First-principles data

intermetallic Nb$_2$V$_3$W in No. 166; r²SCAN (remark: metallic, and in good metals electrons carry most of the heat); ratio of bulk to shear moduli (K/G) 2.83; longitudinal speed of sound 5.86 km/s; transverse wave speed c$_T$ 2.87 km/s; Debye-averaged speed of sound 3.22 km/s; Debye characteristic temperature 384 K; theoretical minimum κ$_L$ 1.0 W/(m K)
intermetallic Ta$_3$MnFe$_8$ in No. 160; r²SCAN (remark: metallic, and in good metals electrons carry most of the heat); ratio of bulk to shear moduli (K/G) 1.68; longitudinal speed of sound 5.55 km/s; transverse wave speed c$_T$ 3.20 km/s; Debye-averaged speed of sound 3.55 km/s; Debye characteristic temperature 448 K; theoretical minimum κ$_L$ 1.2 W/(m K)
YCo$_2$AsN in No. 63; r²SCAN (remark: metallic, and in good metals electrons carry most of the heat); ratio of bulk to shear moduli (K/G) 1.93; longitudinal speed of sound 6.03 km/s; transverse wave speed c$_T$ 3.34 km/s; Debye-averaged speed of sound 3.72 km/s; Debye characteristic temperature 467 K; theoretical minimum κ$_L$ 1.3 W/(m K)
intermetallic Y$_2$InAl in No. 123; r²SCAN (remark: metallic, and in good metals electrons carry most of the heat); ratio of bulk to shear moduli (K/G) 2.17; longitudinal speed of sound 4.40 km/s; transverse wave speed c$_T$ 2.35 km/s; Debye-averaged speed of sound 2.63 km/s; Debye characteristic temperature 268 K; theoretical minimum κ$_L$ 0.59 W/(m K)
diindium pentatelluride in No. 87; r2SCAN+rVV10; ratio of bulk to shear moduli (K/G) 1.31; longitudinal speed of sound 2.71 km/s; transverse wave speed c$_T$ 1.67 km/s; Debye-averaged speed of sound 1.84 km/s; Debye characteristic temperature 168 K; theoretical minimum κ$_L$ 0.32 W/(m K)
intermetallic Ca$_4$MgAg in No. 216; r²SCAN (remark: metallic, and in good metals electrons carry most of the heat); ratio of bulk to shear moduli (K/G) 2.28; longitudinal speed of sound 4.15 km/s; transverse wave speed c$_T$ 2.18 km/s; Debye-averaged speed of sound 2.44 km/s; Debye characteristic temperature 225 K; theoretical minimum κ$_L$ 0.46 W/(m K)
BaLaBiNiO$_6$ in No. 1; r2SCAN+U; ratio of bulk to shear moduli (K/G) 2.27; longitudinal speed of sound 5.19 km/s; transverse wave speed c$_T$ 2.73 km/s; Debye-averaged speed of sound 3.05 km/s; Debye characteristic temperature 379 K; theoretical minimum κ$_L$ 1.0 W/(m K)
intermetallic CaPd$_3$In$_2$ in No. 194; r²SCAN (remark: metallic, and in good metals electrons carry most of the heat); ratio of bulk to shear moduli (K/G) 2.51; longitudinal speed of sound 4.08 km/s; transverse wave speed c$_T$ 2.08 km/s; Debye-averaged speed of sound 2.33 km/s; Debye characteristic temperature 258 K; theoretical minimum κ$_L$ 0.64 W/(m K)
Zr3NiPd3As4 in Pm; r²SCAN (remark: metallic, and in good metals electrons carry most of the heat); ratio of bulk to shear moduli (K/G) 2.30; longitudinal speed of sound 5.15 km/s; transverse wave speed c$_T$ 2.70 km/s; Debye-averaged speed of sound 3.02 km/s; Debye characteristic temperature 345 K; theoretical minimum κ$_L$ 0.86 W/(m K)
intermetallic PdPb$_2$ in No. 140; r²SCAN (remark: metallic, and in good metals electrons carry most of the heat); ratio of bulk to shear moduli (K/G) 3.81; longitudinal speed of sound 2.87 km/s; transverse wave speed c$_T$ 1.27 km/s; Debye-averaged speed of sound 1.43 km/s; Debye characteristic temperature 148 K; theoretical minimum κ$_L$ 0.36 W/(m K); vs experimental value: Debye temperature = 152 K (calorimetric, low-temperature specific heat)
intermetallic Ca$_2$AgSn$_2$ in No. 12; r²SCAN (remark: metallic, and in good metals electrons carry most of the heat); ratio of bulk to shear moduli (K/G) 1.65; longitudinal speed of sound 4.11 km/s; transverse wave speed c$_T$ 2.38 km/s; Debye-averaged speed of sound 2.64 km/s; Debye characteristic temperature 262 K; theoretical minimum κ$_L$ 0.55 W/(m K)
ScNbGe (scandium niobium germanide) in No. 139; r²SCAN (remark: metallic, and in good metals electrons carry most of the heat); ratio of bulk to shear moduli (K/G) 3.05; longitudinal speed of sound 5.25 km/s; transverse wave speed c$_T$ 2.51 km/s; Debye-averaged speed of sound 2.82 km/s; Debye characteristic temperature 316 K; theoretical minimum κ$_L$ 0.81 W/(m K)
intermetallic Ca$_2$RuGa$_2$ in No. 71; r²SCAN (remark: metallic, and in good metals electrons carry most of the heat); ratio of bulk to shear moduli (K/G) 2.11; longitudinal speed of sound 4.34 km/s; transverse wave speed c$_T$ 2.34 km/s; Debye-averaged speed of sound 2.61 km/s; Debye characteristic temperature 277 K; theoretical minimum κ$_L$ 0.64 W/(m K)
La$_2$AgSi$_2$ (lanthanum silver silicide) in No. 12; r²SCAN (remark: metallic, and in good metals electrons carry most of the heat); ratio of bulk to shear moduli (K/G) 1.79; longitudinal speed of sound 4.55 km/s; transverse wave speed c$_T$ 2.57 km/s; Debye-averaged speed of sound 2.86 km/s; Debye characteristic temperature 293 K; theoretical minimum κ$_L$ 0.64 W/(m K)
intermetallic MnCuGa$_2$ in No. 123; r²SCAN (remark: metallic, and in good metals electrons carry most of the heat); ratio of bulk to shear moduli (K/G) 1.90; longitudinal speed of sound 4.65 km/s; transverse wave speed c$_T$ 2.59 km/s; Debye-averaged speed of sound 2.88 km/s; Debye characteristic temperature 360 K; theoretical minimum κ$_L$ 0.96 W/(m K)
LaZrIn6 in P4/mmm; r²SCAN (remark: metallic, and in good metals electrons carry most of the heat); ratio of bulk to shear moduli (K/G) 2.28; longitudinal speed of sound 3.67 km/s; transverse wave speed c$_T$ 1.93 km/s; Debye-averaged speed of sound 2.16 km/s; Debye characteristic temperature 221 K; theoretical minimum κ$_L$ 0.50 W/(m K)
intermetallic MnPt$_6$Au in No. 123; r²SCAN (remark: metallic, and in good metals electrons carry most of the heat); ratio of bulk to shear moduli (K/G) 3.32; longitudinal speed of sound 4.11 km/s; transverse wave speed c$_T$ 1.90 km/s; Debye-averaged speed of sound 2.14 km/s; Debye characteristic temperature 257 K; theoretical minimum κ$_L$ 0.71 W/(m K)
VMnFe$_4$Si$_2$ (vanadium manganese iron silicide) in No. 166; r²SCAN (remark: metallic, and in good metals electrons carry most of the heat); ratio of bulk to shear moduli (K/G) 1.74; longitudinal speed of sound 7.62 km/s; transverse wave speed c$_T$ 4.34 km/s; Debye-averaged speed of sound 4.83 km/s; Debye characteristic temperature 650 K; theoretical minimum κ$_L$ 1.9 W/(m K)
RuOCl$_2$ in No. 71; r2SCAN+rVV10; ratio of bulk to shear moduli (K/G) 1.46; longitudinal speed of sound 4.94 km/s; transverse wave speed c$_T$ 2.96 km/s; Debye-averaged speed of sound 3.27 km/s; Debye characteristic temperature 371 K; theoretical minimum κ$_L$ 0.87 W/(m K)
C$_{11}$H$_{14}$BrNO$_3$S in No. 2; r2SCAN+rVV10; ratio of bulk to shear moduli (K/G) 2.24; longitudinal speed of sound 3.19 km/s; transverse wave speed c$_T$ 1.69 km/s; Debye-averaged speed of sound 1.89 km/s; Debye characteristic temperature 262 K; theoretical minimum κ$_L$ 0.79 W/(m K)
intermetallic Ca$_2$Au$_6$Sn in No. 164; r²SCAN (remark: metallic, and in good metals electrons carry most of the heat); ratio of bulk to shear moduli (K/G) 5.52; longitudinal speed of sound 3.04 km/s; transverse wave speed c$_T$ 1.16 km/s; Debye-averaged speed of sound 1.32 km/s; Debye characteristic temperature 141 K; theoretical minimum κ$_L$ 0.38 W/(m K)
intermetallic Mg$_2$Ni$_3$Ga$_2$ in No. 166; r²SCAN (remark: metallic, and in good metals electrons carry most of the heat); ratio of bulk to shear moduli (K/G) 2.40; longitudinal speed of sound 5.16 km/s; transverse wave speed c$_T$ 2.67 km/s; Debye-averaged speed of sound 2.99 km/s; Debye characteristic temperature 369 K; theoretical minimum κ$_L$ 1.0 W/(m K)
Sr8Rh2Pd in P-1; r²SCAN (remark: metallic, and in good metals electrons carry most of the heat); ratio of bulk to shear moduli (K/G) 1.95; longitudinal speed of sound 2.86 km/s; transverse wave speed c$_T$ 1.58 km/s; Debye-averaged speed of sound 1.76 km/s; Debye characteristic temperature 152 K; theoretical minimum κ$_L$ 0.28 W/(m K)
BaRh$_2$Si$_2$ (barium rhodium silicide) in No. 139; r²SCAN (remark: metallic, and in good metals electrons carry most of the heat); ratio of bulk to shear moduli (K/G) 1.49; longitudinal speed of sound 4.75 km/s; transverse wave speed c$_T$ 2.83 km/s; Debye-averaged speed of sound 3.13 km/s; Debye characteristic temperature 340 K; theoretical minimum κ$_L$ 0.77 W/(m K)